formula; symmetry; system; measured; functional; result
B-type Y2O3; -; -; Y2O3 (Ia-3): volume = 14.87 Å³/atom (diffraction); r²SCAN; volume 13.8 Å³/atom
zinc-blende GaAs; F-43m, #216; +2.4% isotropic strain within the (001) plane; "unstrained GaAs (F-43m): transverse speed of sound = 3.35 km/s (single crystal, 300 K, piezoelectrically active shear mode); unstrained GaAs (cubic, F-43m): Debye temperature = 344 K"; GGA-PBEsol; "transverse speed of sound in a polycrystal 2.830 km/s; elastic Debye temperature 326.8 K"
NiBe2B2; Pmmn, #59; -; -; GGA-PBE; net magnetic moment 0.00 μB/atom
Ba3HBr5; Amm2, #38; -; -; r2SCAN+rVV10; "density 4.91 g/cm³; energy above competing phases 30 meV/atom; cohesive energy 4.06 eV/atom"
TiWRuC; P63mc, #186; -; -; r²SCAN; density of states within about 0.2 eV of the Fermi level 0.621 states/eV per atom
HfCrP; Pnma, #62; -; -; r²SCAN; formation energy -0.95 eV/atom
ScNb3In2C2; P3m1, #156; -; -; r²SCAN; volume 16.3 Å³/atom
CoFeSe2; P-4m2, #115; -; -; r2SCAN+rVV10; "largest atomic moment 3.10 μB; magnetisation 0.00 T"
SrCaCu2P2; P63/mmc, #194; -; -; HSE06; formation energy -0.94 eV/atom
KClF; I4/mmm, #139; -; -; r2SCAN+rVV10; "highest vibration at Γ, without the longitudinal shift 442 cm⁻¹; strongest Raman line between 120 and 400 cm⁻¹ 280 cm⁻¹; scattering efficiency of the strongest Raman line between 120 and 400 cm⁻¹ 454.0 10⁻⁹ per cm and steradian; scattering efficiency of all the Raman lines between 120 and 400 cm⁻¹, longitudinal ones aside 603.8 10⁻⁹ per cm and steradian; share of the strongest Raman line between 120 and 400 cm⁻¹ in the spectrum's area 33 %"
Cs2AlF5; P-6m2; -; -; r²SCAN; net magnetic moment 0.00 μB/atom
Au2BrCl; Cmm2, #35; temperature: 300, carriers: holes, doping: 19; -; phonons at Γ and the response to a field (r2SCAN+rVV10); "static permittivity, as AMSET was given it 6.2; polar phonon's effective energy 15 meV"
SrCaNi2O6; P3m1, #156; -; -; r²SCAN; "density 4.86 g/cm³; cohesive energy 4.92 eV/atom"
Na3PO2S2; Cmc21, #36; -; -; HSE06; calculated band gap 4.08 eV
Li2SeCl6; P1, #1; -; -; r2SCAN+rVV10; energy above competing phases 38 meV/atom
PdAg15H2; I4/mmm, #139; -; -; r²SCAN; volume 15.6 Å³/atom
LiBeF3; R-3, #148; -; -; HSE06; calculated band gap 10.05 eV
Mg2Cd2Se3Te; Cm, #8; -; -; GGA-PBE; "lattice constant a 14.59 Å; lattice constant b 4.408 Å; lattice constant c 7.583 Å; density 4.417 g/cm³; mean distance to the nearest neighbour 2.648 Å; β of the conventional cell 100.3 °"
Li2O; Fm-3m; -; band gap = 8.0 eV (single crystal); GLLB-SC; calculated band gap 9.18 eV
Ca2ErCu3; Amm2, #38; face: (0 0 1); -; PBEsol, with faces that a learned potential relaxed and DFT didn't; formation energy of a 5 nm particle, from slabs that a learned potential relaxed and DFT didn't 0.050 eV per atom
Ba8Mn13Pd3O40; P2/m, #10; -; -; r2SCAN+U; "density 5.79 g/cm³; energy above competing phases 3 meV/atom"
Li4BrCl3; Pm-3m, #221; -; -; PET-OMAD-S (machine-learned potential); "shear modulus (Hill average) 21.53 GPa; Young's modulus (Hill average) 53.34 GPa; highest zone-centre vibration of the computed cell 299.7 cm⁻¹; energy of mixing from LiCl and LiBr in the Fm-3m structure 12.18 meV/atom; Poisson's ratio (Hill average) 0.239; longitudinal speed of sound in a polycrystal 4.932 km/s"
CoRuP; Pnma; -; -; r2SCAN+rVV10; formation energy -0.35 eV/atom
NaBrF4; I4/mcm, #140; -; -; r²SCAN; "electronic permittivity 2.45; lowest optical vibration 89 cm⁻¹; highest vibration at Γ, with the longitudinal shift 586 cm⁻¹; frequency of Na in step with its own copies 154 cm⁻¹"